Computed values

| compound | symmetry | case | method | remark | result |
|---|---|---|---|---|---|
| TiGe2O6 | C2, No. 5 | - | DFT-LDA | - | V/N 14.0 Å^3/atom |
| TiP-type HfP | P63/mmc | - | r²SCAN | - | net magnetic moment μ 0.00 μ_B/atom |
| Pd3H4 | P-43m, No. 215 | - | r²SCAN | - | crystal density 7.98 g/cm³; signed distance to the hull of all other phases (positive above) 105 meV atom⁻¹; N(EF) 0.06 per eV per atom |
| Al5CrO12H6 | Pm, No. 6 | - | r²SCAN+U | - | maximum atomic magnetic moment μ_max 2.42 μ_B; magnetisation μ0M 0.00 T; energy advantage of parallel spin alignment over the best alternative arrangement -2 meV per magnetic atom |
| LiKTe | P63/mmc, No. 194 | - | r²SCAN+rVV10 | without LO-TO splitting | highest optical phonon frequency at Γ 338 1/cm |
| BiIn13Ba2Te2 | Cmcm, No. 63 | - | r²SCAN | - | crystal density 6.63 g/cm³; signed distance to the hull of all other phases (positive above) 44 meV atom⁻¹; cohesive energy 2.78 eV atom⁻¹; N(EF) 0.35 per eV per atom |
| MnNiLa2O6 | P21/c, No. 14 | pH: 7 | a Pourbaix diagram (r²SCAN+U, with tabulated energies of ions and oxides) | - | Gibbs free energy relative to the stable Pourbaix phases at 1.23 V and pH 7 0.09 eV atom⁻¹; mole fraction of constituent elements other than O and H leached or evolved as gas at 1.23 V, pH 7 50 %; volume ratio of oxygen-containing solid products to the parent phase at pH 7 and 1.23 V 0.4 |
| Na3ScCl6 | P21/c | - | r²SCAN | - | crystal density 2.31 g/cm³; signed distance to the hull of all other phases (positive above) -2 meV atom⁻¹; cohesive energy 3.75 eV atom⁻¹ |
| Zr2Si | I4/mcm, No. 140 | - | GGA-PBEsol | - | D(E) averaged from about 0.2 eV below to about 0.2 eV above EF 0.505 states/eV per atom; directionally averaged bare plasma frequency 3.520 eV; in-plane Drude plasma frequency 2.868 eV; c-axis Drude plasma frequency 4.553 eV; mean ρ0 × λ over crystal directions 18.90 10⁻¹⁶ Ω m²; in-plane ρ0 × λ (⊥ c) 25.72 10⁻¹⁶ Ω m² |
| LaNa2SbO | P4/mmm, No. 123 | - | GGA-PBE | - | crystal density 4.79 g/cm³; cohesive energy 3.91 eV atom⁻¹; N(EF) 0.02 per eV per atom |
| hexagonal La2O2S | - | (0001) biaxial strain, ε∥ = +4.5%, ε⊥ = 0 | GGA-PBE | - | calculated energy band gap 3.00 eV |
| GaVO4 | Fd-3m | - | r²SCAN | - | net magnetic moment μ 0.00 μ_B/atom |
| Mn5V4Ta | I4/mmm, No. 139 | - | r²SCAN | - | maximum atomic magnetic moment μ_max 2.79 μ_B; magnetisation μ0M 0.16 T; magnitude of the spin polarization at the Fermi level 19 % |
| Pb2GeSTe2 | P3m1 | - | GGA-PBEsol | - | CBM effective mass 0.13 m_e |
| Li2MgPb3 | P4/mmm | - | r²SCAN | - | flat-surface solar absorptance 11 %; LSPR quality factor −ε′/ε″ (λ = 633 nm) 5.97; R(633 nm) 93 %; daylight transmittance at a film thickness of 10 nm 46 %; ΔR between polarizations at 633 nm 3 points; second-highest principal plasma energy divided by the highest 1 |
| elpasolite Cs2NaScF6 | Fm-3m | - | r²SCAN | - | crystal density 4.34 g/cm³; signed distance to the hull of all other phases (positive above) -48 meV atom⁻¹ |